Calculated properties

BiScTaO6 in P42nm was studied in DFT (r2SCAN), where its theoretical E_gap equals 0.00 eV.

Y2Ti2O7 in C2/m was studied in GW (G₀W₀@r²SCAN), where its theoretical E_gap equals 6.38 eV.

lithium hexafluorotantalate (LiTaF₆) in C2/m, no. 12 was studied in DFT (r2SCAN), where its theoretical E_gap equals 6.97 eV.

Within DFT (r2SCAN), PbBeGeO₄ in Cm, no. 8 is found to have a theoretical E_gap of 4.39 eV.

ZnSnSCl2 in Cmcm (+1.6% uniaxial strain along [001]) was studied in rev-vdW-DF2, where its theoretical E_gap equals 2.10 eV.

Within hybrid DFT (HSE06), Nb₄O₉(O₂) in P1, no. 1 is found to have a theoretical E_gap of 3.59 eV.

Within hybrid DFT (HSE06), NaLiZrF₆ in P312, no. 149 (lattice parameters set to NaLiTiF₆ values) is found to have a theoretical E_gap of 9.13 eV.

SrMgZnSi2 in I-4m2 was studied in SCAN+rVV10, where its theoretical E_gap equals 0.00 eV.

Within DSH, SnNBr in R-3m is found to have a theoretical E_gap of 2.00 eV.

SnSeS in P6₃mc, no. 186 was studied in hybrid DFT (HSE06), where its theoretical E_gap equals 1.44 eV. Experiment gives SnSeS (alloy, P-3m1) a band gap of 1.59 eV (nanostructure, diffuse reflectance).

Within DFT (PBEsol), Pb3SnS4 in C2/m (-1.5% biaxial strain in the (001) plane) is found to have a theoretical E_gap of 0.00 eV.

Within DFT (r2SCAN), ThSi in Pnma is found to have a theoretical E_gap of 0.00 eV.

Cs₂PtTeO₆ in P3̄m1, no. 164 was studied in hybrid DFT (HSE06), where its theoretical E_gap equals 4.58 eV.

Na₂PdIrF₈ in P1̄, no. 2 was studied in hybrid DFT (HSE06), where its theoretical E_gap equals 2.25 eV.

orthorhombic potassium cyanide in Pmmn, no. 59 was studied in hybrid DFT (HSE06), where its theoretical E_gap equals 6.98 eV.

FeNiRh₄In₂ in P4/mmm, no. 123 was studied in hybrid DFT (HSE06), where its theoretical E_gap equals 0.00 eV.

Within DFT (r2SCAN), AgCdGaTe3 in Cm is found to have a theoretical E_gap of 0.28 eV.

Within DFT (r2SCAN), Fe₈CuGa in P4/mmm, no. 123 is found to have a theoretical E_gap of 0.00 eV.

Cu3Au-type ZrIr₃ (at a pressure of 2 GPa) was studied in DFT (r2SCAN), where its theoretical E_gap equals 0.00 eV.

Ca₃PbH₂ in Cmcm, no. 63 was studied in hybrid DFT (HSE06), where its theoretical E_gap equals 0.51 eV.

Within hybrid DFT (HSE06), antimony(III) selenide (Sb₂Se₃) in R3̄m, no. 166 (at a pressure of 2 GPa) is found to have a theoretical E_gap of 0.00 eV. Experimentally, Sb2Se3 (phase not stated) at ambient pressure has a band gap of 1.2 eV (direct, approximate).

Within hybrid DFT (HSE06), CsK₂HgCl₅ in Immm, no. 71 is found to have a theoretical E_gap of 3.21 eV.

ZrCoNiGa in F4̄3m, no. 216 was studied in hybrid DFT (HSE06), where its theoretical E_gap equals 0.00 eV.

Within DFT (r2SCAN), thallium indium sulfide-III is found to have a theoretical E_gap of 0.67 eV. When TlInS2 (layered, C2/c) is measured, the band gap is 2.28 eV (fundamental absorption edge).

coesite (silicon(IV) oxide) in C2/c, no. 15 ((010)-plane biaxial strain: -0.5%) was studied in DFT (PBEsol), where its theoretical E_gap equals 5.63 eV. In the lab, unstrained SiO2 (amorphous, fused silica) shows a band gap of 8.9 eV.

Within hybrid DFT (HSE06), Sc₂VO₅ in C2, no. 5 is found to have a theoretical E_gap of 2.15 eV.

Within hybrid DFT (HSE06), C₇H₅Cl₃O in P2₁/c, no. 14 is found to have a theoretical E_gap of 4.95 eV.

Within DFT (LDA), FeCo₅Al₄ in P4/mmm, no. 123 is found to have a theoretical E_gap of 0.00 eV.

BaLu₂PdO₅ in Pnma, no. 62 was studied in hybrid DFT (HSE06), where its theoretical E_gap equals 3.40 eV.

silver gallium diselenide (AgGaSe₂) in P4̄m2, no. 115 was studied in LAK, where its theoretical E_gap equals 0.59 eV. In the lab, AgGaSe2 (I-42d) shows a band gap of 1.8 eV.

Within DFT (r2SCAN), YIr₂Al₂ in P4/nmm, no. 129 is found to have a theoretical E_gap of 0.00 eV.

KBrF₂ in P6₃/mmc, no. 194 was studied in M08-SO, where its theoretical E_gap equals 7.18 eV.